First-principles data

orthorhombic Y3CSe2 (space group Immm, orthorhombic) / r2SCAN meta-GGA / EFG V_zz (C) 1.75 ×10²¹ V/m² / η_Q(C) 0.14 / EFG V_zz (Se) 4.11 ×10²¹ V/m² / η_Q(Se) 0.25
ZrW2Si6 (space group C222) / r2SCAN meta-GGA / ρ 8.097 g cm⁻³ / average nearest-neighbor distance 2.551 Å / lattice parameter a 4.823 Å / b-axis lattice constant 8.167 Å / unit-cell parameter c 6.532 Å / average of the 10 shortest interatomic distances from the W site 2.682 Å
orthorhombic La4As3O4 (space group Amm2, orthorhombic), (010) slab, terminated by La4As3O4 over La4As3O4 / r2SCAN meta-GGA / surface energy γ 0.97 J/m²
K2CdZrO4 (space group P2/m) / r2SCAN meta-GGA / nearest-neighbour Zr–O distance 2.11 Å / nearest-neighbour Cd–O distance 2.30 Å / nearest-neighbour K–O distance 2.62 Å
P63/mmc Zr2InN(0001) grown on Fm-3m Au(111) / r²SCAN+rVV10 / ideal work of separation (W_sep) 4.02 J/m² / d_min (film–substrate) 2.71 Å / work function difference (Zr2InN minus Au) -0.570 eV
hexagonal YVO3 (space group P63mc, hexagonal) / r²SCAN+U / formation energy from the elements -3.15 eV/atom
hexagonal ScHfN2 (space group P63/mmc, hexagonal) / r2SCAN meta-GGA / absolute value of eQV_zz/h at the hafnium nucleus 138 MHz / highest zero-field quadrupole resonance frequency of the Hf nuclei 29.6 MHz / EFG V_zz (N) -0.42 ×10²¹ V/m² / η_Q(N) 0.00 / absolute value of eQV_zz/h at the nitrogen nucleus 0.210 MHz / highest zero-field quadrupole resonance frequency of the N nuclei 0.157 MHz
tetragonal dipalladium silicide (space group P4/nmm, tetragonal), (100) slab, film thickness 7.4 Å / DFT (PBEsol) / surface energy γ 1.51 J/m²
hexagonal Zr4GaGeC2 (space group P-6m2, hexagonal) / r2SCAN meta-GGA / nearest-neighbour Zr–C distance 2.30 Å / nearest-neighbour Zr–Ge distance 2.90 Å / nearest-neighbour Zr–Ga distance 2.97 Å
hexagonal Yb2Pb (space group P63/mmc, hexagonal), (11-20) slab, terminated by Yb2Pb over Yb2Pb / r2SCAN meta-GGA / shift of the outer Pb atoms toward the vacuum, relative to the slab midplane 0.04 Å
orthorhombic ZnNiVO4 (space group Imma, orthorhombic) / r²SCAN+U / hole effective mass along the b axis 1.7 mₑ / m_h* along a 2.1 mₑ
CeCoIn5 (space group P4/mmm) / r2SCAN meta-GGA / cell volume per atom 23.0 Å^3/atom; vs expt.: volume = 22.80 Å³/atom (diffraction)